DFT results

We ran r2SCAN on Ta4Pt2C in Fd-3m and found that its cell volume per atom is 15.4 Å³ per atom.

We ran r2SCAN on rhombohedral Ga1 O12 P3 Zr2 in #167 and found that its cell volume per atom is 14.8 Å³ per atom.

We ran PBEsol on monoclinic Mg2 Pd2 Sc1 in #12 (under uniaxial strain of +1.6% in the [001] direction) and found that its cell volume per atom is 17.3 Å³ per atom.

When hexagonal Cu1 Ir1 O2 in #187 is calculated with r2SCAN, the cell volume per atom is 10.6 Å³ per atom.

We ran r2SCAN on monoclinic La3 Sb1 Se4 Sr1 in #12 and found that its cell volume per atom is 32.0 Å³ per atom.

When tetragonal F4 O2 Rb1 Re1 in #113 is calculated with r2SCAN+rVV10, the cell volume per atom is 19.2 Å³ per atom.

We ran r2SCAN on tetragonal Au6 In1 Mg1 in #139 and found that its cell volume per atom is 18.2 Å³ per atom.

When tetragonal Pd5 Ti3 in #123 ((110) biaxial strain, ε = -1.6%) is calculated with MEAM (force field), the cell volume per atom is 14.9 Å³ per atom.

In the lab, unstrained WN2 (R-3m) shows a volume of 13.18 Å³/atom (diffraction). When hexagonal tungsten dinitride in #187 ((101̄0) biaxial strain, ε = -1.2%) is calculated with WC, the cell volume per atom is 9.3 Å³ per atom.

We ran r2SCAN on orthorhombic B3 Fe1 Mn1 Ni2 in #62 and found that its cell volume per atom is 8.5 Å³ per atom.

When triclinic Na4 S1 Se4 W1 in #2 is calculated with r2SCAN, the cell volume per atom is 28.3 Å³ per atom.

When rhombohedral B12 Hg4 Sc7 in #166 is calculated with r2SCAN, the cell volume per atom is 12.8 Å³ per atom.

We ran r2SCAN+U on tetragonal Co2 O6 Te1 in #136 and found that its cell volume per atom is 9.6 Å³ per atom.

When SrSiAs2 in I-42d is calculated with HSE06+D3, the cell volume per atom is 23.9 Å³ per atom.

We ran r2SCAN on tetragonal Hf4 V1 Zn3 in #123 and found that its cell volume per atom is 17.9 Å³ per atom.

We ran r2SCAN+rVV10 on rhombohedral Ba1 Cl6 Na2 Pb1 in #146 and found that its cell volume per atom is 28.2 Å³ per atom.

When β-LiAl in Fd-3m is calculated with PBEsol, the cell volume per atom is 15.8 Å³ per atom.

When monoclinic Ag1 In1 S1 Te1 in #9 is calculated with r2SCAN+rVV10, the cell volume per atom is 28.4 Å³ per atom.

As measured, C5H4O3 (P21/c) at ambient pressure has a volume of 9.97 Å³/atom (120 K, diffraction). We ran MACE-MPA-0+D3(BJ) (machine-learned potential) on monoclinic C₅H₄O₃ in #14 (at 6 gigapascals) and found that its cell volume per atom is 8.3 Å³ per atom.

We ran SevenNet-0 (machine-learned potential) on CoNi2Pd3 in R32 and found that its cell volume per atom is 13.4 Å³ per atom.

Experimentally, RhSi (P21/c) has a volume of 13.04 Å³/atom (diffraction). When MnP-type rhodium silicide is calculated with r2SCAN, the cell volume per atom is 13.7 Å³ per atom.

We ran r2SCAN on orthorhombic Ag2 Y2 Zn1 in #71 (NSP calculation) and found that its cell volume per atom is 22.5 Å³ per atom.

Measurements on Cl2 H4 O2 Sr1 (C2/c) find a volume of 13.23 Å³/atom (2 K, diffraction). When monoclinic Cl2 H4 O2 Sr1 in #12 is calculated with HSEsol (remark: doubtful: it relaxed to a cell whose proportions differ from the given one's by over 8%), the cell volume per atom is 18.2 Å³ per atom.

We ran r2SCAN on orthorhombic Cr3 Si2 V3 in #25 and found that its cell volume per atom is 12.0 Å³ per atom.

When monoclinic O8 P2 U1 in #12 is calculated with r2SCAN+rVV10, the cell volume per atom is 13.7 Å³ per atom.

When cubic Al1 Ga1 Ni1 in #216 is calculated with PBEsol, the cell volume per atom is 14.7 Å³ per atom.

When monoclinic Nb1 S4 Y1 in #13 is calculated with PET-MAD-S 1.6 (machine-learned potential), the cell volume per atom is 21.8 Å³ per atom.

We ran r2SCAN+rVV10 on Np2H2Br3Cl in P3m1 and found that its cell volume per atom is 23.1 Å³ per atom.

We ran optB86b-vdW on Ta3Ga in Cmcm and found that its cell volume per atom is 17.1 Å³ per atom.

When tetragonal Hf2 In1 Mo1 in #123 is calculated with SCAN+rVV10, the cell volume per atom is 19.5 Å³ per atom.

We ran r2SCAN+rVV10 on tetragonal Li2 Si1 Te4 Zn1 in #121 and found that its cell volume per atom is 28.4 Å³ per atom.

When orthorhombic ordered NiGe₀.₅Si₀.₅ in #26 is calculated with OFR2, the cell volume per atom is 12.5 Å³ per atom.